r²SCAN+rVV10 predicts that LaScTe2 (R-3m) has a states at Fermi level with spin-orbit coupling of 0.67 per eV per atom.
r2SCAN predicts that BeAl₂S₄ (I-42m) has a mean Bader basin volume (Be) of 2.0 Å³, a mean Bader basin volume (Al) of 5.2 Å³ and a mean Bader basin volume (S) of 30.5 Å³.
r²SCAN+U gives V(SeO₃)₂ (P2₁/c) (for T = 600 K) a cubic forces at classical thermal displacements percent of harmonic of 21, a four phonon percent of heat carrying phonons scattering of 23 and a tunnelling percent of conductivity of 26.
r²SCAN+rVV10 shifted to the HSE06 gap predicts that MgWO₄ (C2/c) has a refractive index at 589 nm (along b) of 1.97, a refractive index at 589 nm (nearly perpendicular to the ab plane) of 2.00 and a refractive index at 589 nm (at 9° from a) of 2.16. Measurements on MgWO4 (P2/c) find a refractive index of 2.0478 (at 633 nm, middle principal value, prism coupler).
r2SCAN predicts that TaV₂Al (P4/mmm) has a quadrupole coupling size (V) of 3.58 MHz, a highest NQR line (V) of 0.700 MHz, a field gradient Vzz (Al) of 1.35 ×10²¹ V/m², a field gradient's asymmetry (Al) of 0.00, a quadrupole coupling size (Al) of 4.79 MHz and a highest NQR line (Al) of 1.44 MHz.
r²SCAN+U gives Ca2YWO6 (C2/m) a mean field temperature of 38 K and a Curie Weiss temperature of -40 K.
r2SCAN predicts that Sr₂BeZrS₅ (Cmc2₁) has an electron density of states mass of 0.93 m_e, an effective density of conduction states at 300 K of 2.2e+19 per cm³, a distance to the next conduction band of 0.20 eV, a hole mass of 1.5 m_e, a hole density of states mass of 2.0 m_e and an effective density of valence states at 300 K of 7.3e+19 per cm³.
r2SCAN gives VMo₂CoP₄ (P-3m1) a nearest neighbours (Co–P) of 2.24 Å, a nearest neighbours (V–P) of 2.42 Å and a nearest neighbours (Mo–P) of 2.45 Å.